Computed values

tetragonal CaYSi$_4$ (I-4m2) by DFT (r2SCAN) → volume 20 A^3/atom
NiAs-type titanium(II) telluride, under an applied pressure of 4.5 GPa by DFT (r2SCAN) → volume 20 A^3/atom; vs experiment: TiTe (P63/mmc) at ambient pressure: volume = 20.34 Å³/atom (diffraction)
monoclinic LaScPd$_2$InGa (P2/c), superlattice with 2/2 periodicity by DFT (r2SCAN) → volume 21 A^3/atom
CuRuF7 (Imma) by r2SCAN+U → volume 15 A^3/atom
tetragonal sodium monouranate (P4/mmm) by r2SCAN+rVV10 → volume 17 A^3/atom; vs experiment: Na2UO4 (Pccn): volume = 14.49 Å³/atom (diffraction)
triclinic Cu$_2$ZnBr$_2$I$_2$ (P1) by hybrid DFT (HSE06) → volume 30 A^3/atom
monoclinic La$_2$CrC$_2$ (C2/m) by DFT (r2SCAN) → volume 19 A^3/atom
orthorhombic In$_2$Al$_2$PSb$_3$ (Pmm2) by TM → volume 29 A^3/atom
rhombohedral La$_4$Ir$_2$Te (R-3m) by r2SCAN+rVV10 → volume 31 A^3/atom
tetragonal oxygen (P4$_2$/mnm), under an applied pressure of 8 GPa by HSE06+D3 → volume 12 A^3/atom
triclinic ordered Mg$_{0.25}$Zn$_{1.75}$Rh (P-1) by DFT (r2SCAN) → volume 14 A^3/atom
tetragonal Hf$_2$RuPdBi$_2$ (I-42d) by DFT (r2SCAN) → volume 22 A^3/atom